DFT results

- Hf2Zr3 in C2/c: r²SCAN 5d orbital population per Hf atom (occupied states) 3.0, occupied Hf 5d band center relative to the Fermi level -1.63 eV, 4d orbital population per Zr atom (occupied states) 3.1, occupied Zr 4d band center relative to the Fermi level -1.64 eV
- SrMnO3 in Pm-3m: r2SCAN+U shifted to the HSE06 gap direct contribution to the absorption coefficient at 589 nm 0.049 per μm, ideal solar conversion efficiency of a 0.5 micron thick PV cell without phonon-assisted absorption 12.8 %
- In2Ga2AsSb3 in P-4m2: r²SCAN frequency of the lowest Γ-point optical mode (negative values denote imaginary frequencies) 44.45 cm^-1
- PtNi4Al5 in P4/mmm: GGA-PBEsol calculated energy band gap 0.0 eV
- TaPd2 in Immm, -0.75% uniaxial strain along [001]: HSE cell volume per atom 15 Å3/atom [experimental value: unstrained TaPd2 (Immm): volume = 15.36 Å³/atom (diffraction)]
- BaSr3Zn8 in P3m1: r²SCAN intensity reflection coefficient at 450 nm 58 %, intensity reflection coefficient at 550 nm 62 %, intensity reflection coefficient at 633 nm 64 %, intensity reflection coefficient at 650 nm 63 %
- TiNiPdIn in F-43m: r²SCAN wavelength of the reflectance dip 560 nm, dip reflectance 46 %
- BaIn2 in P6/mmm: GGA-PBEsol density of electronic states g(E) within roughly 0.2 eV on either side of the Fermi level 0.848 states/eV per atom, mean Fermi velocity ⟨vF⟩ 3.271 10⁵ m/s, Voigt–Reuss–Hill shear modulus 18.28 GPa, polycrystalline Young's modulus (Hill) 45.81 GPa, elastic constant C11 75.27 GPa, elastic constant C12 23.11 GPa
- CdHg4SeTe4 in R3m, +4.5% biaxial strain in the (11-20) plane: GGA-PBEsol strain energy 27.37 meV atom⁻¹, mean in-plane stress (negative in compression) 2.904 GPa
- PuNbO6 in R-3: r²SCAN abs(m_spin) on Pu (SOC) 1.07 μ_B
- Ir2Ni in P-3m1: rMS-RPBEl net magnetization 0.1 μB/atom
- Rb2S2 in P-62m, As-on-S substitution, site 4h at 1/3 2/3 0.18: HSE E(+/0) - E_VBM 0.66 eV, E_CBM - E(+/0) 2.02 eV, E(0/−) - E_VBM 2.11 eV, E_CBM - E(0/−) 0.57 eV
- La3CuO6 in P2/m: r2SCAN+U+rVV10 net magnetization 0.0 μB/atom
- Ag2MgGeS4 in Pc: r²SCAN mass density 4.08 g/cc, ΔE vs. competing phases 0 meV atom⁻¹, cohesive energy of the solid 3.55 eV/atom
- WNi9Ga2 in P4/mmm: r²SCAN (remark: metallic, and in good metals electrons carry most of the heat) ratio of bulk modulus to shear modulus 2.17, longitudinal acoustic velocity 5.85 km/s, shear wave velocity 3.12 km/s, average sound velocity 3.49 km/s, Debye temperature 464 K, theoretical minimum κL 1.3 W/m·K
- Y3Ru2Pd in P4/mmm: r²SCAN electric field gradient Vzz at Ru 1.49 ×10²¹ V/m², ηQ(Ru) 0.00, Ru NQCC (absolute value) 16.6 MHz, highest NQR transition frequency for Ru 4.98 MHz, electric field gradient Vzz at Pd -5.79 ×10²¹ V/m², ηQ(Pd) 0.00
- Ni2CoSi in P4/mmm: r²SCAN net magnetization 0.0 μB/atom
- AgAuCr2Se4 in P-6m2: r²SCAN Au–Se nearest-neighbor distance 2.41 Å, Ag–Se nearest-neighbor distance 2.48 Å, Cr–Se nearest-neighbor distance 2.52 Å
- SrMnGa2Ge in P4/mmm: r²SCAN average volume of strontium atoms by Bader partitioning 19.6 Å³, average volume of manganese atoms by Bader partitioning 13.3 Å³, average volume of gallium atoms by Bader partitioning 22.9 Å³, average volume of germanium atoms by Bader partitioning 26.5 Å³
- Na3Sc2SbSe6 in C2/m: r²SCAN electron mass 11° off the [101] direction 1.2 m_0, electron mass 14° off the [10−1] direction 1.8 m_0, electron mass parallel to the b-axis 1.9 m_0
- HfZr2Rh2CuAl3 in Amm2: r²SCAN Fermi-level density of states 0.28 per eV per atom
- V2Mn in I4/mmm, -0.5% biaxial strain in the (110) plane: PET-OMat-S (machine-learned potential) frequency of the lowest Γ-point optical mode (negative values denote imaginary frequencies) 224.1 cm^-1
- NaHgMnCl6 in C2/c: r2SCAN+U+rVV10 energy offset ΔE to the next same-spin valence band 0.00 eV
- La5Al2Te2 in Cmce: r2SCAN+rVV10 net spin magnetic moment including spin–orbit interaction 2.53 μB per formula unit
- CaNi2In5 in Immm: r²SCAN Ni–In nearest-neighbor distance 2.49 Å, Ca–In nearest-neighbor distance 3.52 Å
- Sc2Pt on InAlP2(110): r²SCAN specific interface energy γi -0.50 J/m2
- BaRhTeO6 in P312: HSE largest magnitude of the magnetisation integrated over one Rh-centred atomic sphere 0.54 μ_B, largest magnitude of the magnetisation integrated over one O-centred atomic sphere 0.12 μ_B
- Er6NiI10 in P-1: r2SCAN+rVV10 (remark: 4f levels left out) band-gap shift per unit pressure -99.7 meV/GPa, calculated V(dE_g/dV) 2.30 eV, calculated dE_g^dir/d ln V 1.97 eV, bulk modulus B 23.1 GPa
- Pd9Zn2Sb in P4/mmm: r²SCAN 5p orbital population per Sb atom (occupied states) 3.0, occupied Sb 5p band center relative to the Fermi level -4.85 eV
- SiH2ClF in Cmc21: r2SCAN+rVV10 E_above_hull 18 meV atom⁻¹, cohesive energy of the solid 3.56 eV/atom, mass density 1.77 g/cc
- SrPd4Ge12 in Im-3: r²SCAN Re εr at 633 nm wavelength -1.4, imaginary permittivity ε″ at 633 nm 23
- K2H2P2O6·H2O in P21/c: r²SCAN formation energy per atom -1.8 eV/atom